Task: estimate the r2SCAN meta-GGA result for PbHgS2 (P3m1, trigonal).
Answer: cell volume per atom 30.3 Å^3/atom

Q: What does r2SCAN+rVV10 give for AuTlSb (Pna2_1, orthorhombic)?
A: The cell volume per atom is 26.2 Å^3/atom.

Q: What does r2SCAN meta-GGA give for Mg2ZnO3 (P-6m2, hexagonal) (+1% biaxial strain parallel to (0001))?
A: The cell volume per atom is 11.2 Å^3/atom.

Q: What does r2SCAN meta-GGA give for Nb6V3Ni3C2 (Imm2, orthorhombic)?
A: The cell volume per atom is 13.6 Å^3/atom.

Experiment gives Pd3B (Pnma) a volume of 12.49 Å³/atom (diffraction).
Task: estimate the r2SCAN meta-GGA result for Pd3B (Imm2, orthorhombic).
Answer: cell volume per atom 13.1 Å^3/atom

Q: What does r2SCAN meta-GGA give for Zr3PtC (Imma, orthorhombic)?
A: The cell volume per atom is 18.0 Å^3/atom.

Task: estimate the r2SCAN meta-GGA result for MnAl2 (Fd-3m, cubic).
Answer: cell volume per atom 14.8 Å^3/atom

Experiment gives C3H10NI (P21/m) a volume of 10.52 Å³/atom (93 K, diffraction).
Q: What does r2SCAN+rVV10 give for C3H10NI (P2_1/m, monoclinic)?
A: The cell volume per atom is 10.0 Å^3/atom.

Q: What does vdW-DF2 give for ordered Mg0.4Cd0.6S0.2Se0.8 (R3m, rhombohedral)?
A: The cell volume per atom is 29.5 Å^3/atom.

Task: estimate the r2SCAN meta-GGA result for BeCrCm3S7 (P6_3, hexagonal).
Answer: cell volume per atom 20.8 Å^3/atom

Q: What does optPBE-vdW give for Ni2AuCuIn8 (P422, tetragonal)?
A: The cell volume per atom is 20.8 Å^3/atom.

Q: What does r2SCAN+D3(BJ) give for Hf2SSe3 (Fmm2)?
A: The cell volume per atom is 19.6 Å^3/atom.